When Cu 2p core electrons in chalcopyrite CuGaTe2 (I-42d) (reference: copper, in space group 225) is calculated with r2SCAN, the binding energy from the valence band top is 932.79 eV, the binding energy shift is 0.09 eV, the initial state part of the shift is -0.78 eV and the screening part of the shift is 0.87 eV.
When Cs2PtBr4Cl2 (I4/mmm) is calculated with r2SCAN+rVV10, the energy above hull is 4 meV/atom, the cohesive energy is 3.15 eV/atom, the density is 4.95 g/cm³ and the formation energy with spin-orbit coupling is -1.351 eV/atom.
We ran WC on La2HfZn3In6 intermetallic (C2/m) (remark: doubtful: it includes the strain energy of another functional's geometry) and found that its energy of mixing from HfZnIn2 and LaZnIn2 in the P4/mmm structure is 12.96 meV/atom.
We ran Boltzmann equation in r2SCAN+rVV10 on the tungsten molybdenum sulfide WMoS4 (P-6m2) (temperature: 300) and found that its mean lattice thermal conductivity in r2SCAN with dispersion forces at 300 K is 97.1 W/(m K), its lattice thermal conductivity in its worst direction at 300 K by the Boltzmann equation in r2SCAN is 1.79 W/(m K), its ratio of the best direction's lattice thermal conductivity to the worst's at 300 K by the Boltzmann equation in r2SCAN is 80.64, its mean width of the phonons, as a share of their frequency, at 300 K by the Boltzmann equation in r2SCAN is 0.17 % and its share of the lattice thermal conductivity that is tunnelling between modes at 300 K by the Boltzmann equation in r2SCAN is 0.03 %.
When BaSeO3 (Pnma) is calculated with r2SCAN, the bulk modulus is 49 GPa.
When holes in C16H20FeN14S2 (P-1) is calculated with HSE06+SOC (remark: The holes are so heavy that they may hop rather than move in bands, which the calculation assumes), the highest power factor over relaxation time (300 K) is 0.26 ×10¹⁰ W/(m K² s), the highest power factor over relaxation time (600 K) is 0.20 ×10¹⁰ W/(m K² s) and the highest power factor over relaxation time (900 K) is 0.16 ×10¹⁰ W/(m K² s).
We ran r2SCAN+rVV10 on the rubidium lead promethium chloride RbPbPmCl6 (P-31c) and found that its nearest neighbours (Pm–Cl) is 2.72 Å, its nearest neighbours (Pb–Cl) is 2.89 Å and its nearest neighbours (Rb–Cl) is 3.25 Å.
We ran r2SCAN on the strontium palladium phosphide SrPd2P2 (P4/mmm) and found that its energy of formation is -0.89 eV/atom.
When the barium copper phosphide Ba2Cu3P4 (Ibam) is calculated with HSE06+SOC, the undoped Seebeck coefficient (a, 300 K) is -3 μV/K, the undoped Seebeck coefficient (a, 600 K) is -8 μV/K, the undoped Seebeck coefficient (a, 900 K) is -10 μV/K, the undoped Seebeck coefficient (b, 300 K) is 4 μV/K, the undoped Seebeck coefficient (b, 600 K) is 6 μV/K and the undoped Seebeck coefficient (b, 900 K) is 6 μV/K.
When Sn2SiS4 (Cm) is calculated with PBE0 (remark: doubtful: the cells may differ in a second way, such as a distortion that only some of them made, so their differences needn't come from the stated change), the calculated band gap is 3.09 eV. In experiments on Sn2SiS4 (monoclinic, P21/c), the band gap is 2.0 eV.
When antisite copper on the aluminum sublattice (Cu_Al) in 2H delafossite CuAlO2 is calculated with r2SCAN with HSE06 band edges (remark: further charges may be stable), the relaxation energy (electron capture at charge 0) is 0.35 eV, the mean phonon energy (electron capture at charge 0) is 62 meV and the lower bound on the Huang Rhys factor (electron capture at charge 0) is 5.6.
We ran r2SCAN on the strontium platinum neptunium oxide SrPtNpO6 (P-31c) and found that its energy above hull is 53 meV/atom, its cohesive energy is 5.55 eV/atom, its density is 7.55 g/cm³ and its formation energy with spin-orbit coupling is -2.381 eV/atom.
When SrNbNO2 (I4cm) (-1% uniaxial deformation along [110]) is calculated with r2SCAN0, the calculated band gap is 3.89 eV. In experiments on unstrained SrNbNO2 (alloy, I4/mcm), the band gap is 1.9 eV (optical absorption edge).
When wurtzite-stannite Cu2CdGeS4 (at 300 kelvin) is calculated with r2SCAN, the frequency below which heat is carried (50%) is 34 cm-1 and the frequency below which heat is carried (90%) is 55 cm-1.
We ran LDA on GeAsSe (Pnna) (+1.5% biaxial strain in the (001) plane) and found that its calculated smallest direct gap is 1.354 eV.
We ran r2SCAN+rVV10 on CuTeSe2 (Cm) and found that its nearest neighbours (Cu–Se) is 2.35 Å and its nearest neighbours (Te–Se) is 2.56 Å.
When p-type transport in Ba3Te2Se (P-3m1) is calculated with r2SCAN+SOC, the highest power factor over relaxation time (300 K) is 5.3 ×10¹⁰ W/(m K² s), the highest power factor over relaxation time (600 K) is 15 ×10¹⁰ W/(m K² s) and the highest power factor over relaxation time (900 K) is 27 ×10¹⁰ W/(m K² s).
When holes in Cu2GaAlTe4 (I-42m) is calculated with HSE06+SOC, the highest power factor over relaxation time (300 K) is 5.2 ×10¹⁰ W/(m K² s), the highest power factor over relaxation time (600 K) is 18 ×10¹⁰ W/(m K² s) and the highest power factor over relaxation time (900 K) is 39 ×10¹⁰ W/(m K² s).
When BaBi3Fe3TiO12 (R3) is calculated with r2SCAN+U, the energy above hull is 20 meV/atom, the density is 7.64 g/cm³ and the formation energy with spin-orbit coupling is -1.918 eV/atom.
We ran r2SCAN on LaP6N12H4 (Aem2) and found that its electron density of states mass is 2.2 m_e, its effective density of conduction states at 300 K is 8.2e+19 per cm³, its distance to the next conduction band of its spin is 0.00 eV, its distance to the conduction bottom of the other spin is 0.21 eV, its hole mass is 2.8 m_e and its hole density of states mass is 2.0 m_e.
We ran r2SCAN on Zr2MoZn intermetallic (P4/mmm) and found that its nearest neighbours (Zr–Mo) is 2.86 Å and its nearest neighbours (Zr–Zn) is 2.93 Å.
We ran HSE06 on In 3d5/2 core electrons in wolframite InTaO4 (P2/c) and found that its binding energy from the valence band top is 439.10 eV.
We ran PBEsol on CsAcTeSe (R3m) and found that its lowest optical phonon at the zone centre (negative if imaginary) is 46.84 cm⁻¹, its mean electronic relative permittivity is 5.543, its long-wavelength refractive index (mean over directions) is 2.354 and its birefringence (extraordinary less ordinary index) is -0.220.
We ran r2SCAN on NaGaOSe (Pmc2_1) (remark: elastically unstable) and found that its density is 3.90 g/cm³.